| formula | symmetry | theory | result | measured |
|---|---|---|---|---|
| Bi2Fe4O9 | R-3c | DFT (r2SCAN) | maximum local moment m_max 3.83 Bohr magnetons; saturation magnetization 0.00 T; ferromagnetic stabilization energy relative to the lowest competing magnetic order -270.3 meV per magnetic atom | Bi2Fe4O9 (Pbam): ordered moment = 3.73 μB (single crystal, for Fe, 15 K, single-crystal neutron diffraction) |
| Ta₂Zr | P6₃/mmc | DFT (r2SCAN) | N(E_F) with SOC 1.35 per eV per atom; cohesive energy including spin-orbit coupling 6.82 eV/atom | - |
| Cs3Nd2HoO6 | C2/m | DFT (r2SCAN) | atomic volume 19.6 Å³ per atom | - |
| Ti6C3ON2 | C2/m | DFT (r2SCAN) | stiffness coefficient c44 204 GPa; stiffness coefficient c55 188 GPa; stiffness coefficient c66 183 GPa; stiffness coefficient c15 9.0 GPa; stiffness coefficient c25 -2.9 GPa; stiffness coefficient c35 -4.0 GPa | - |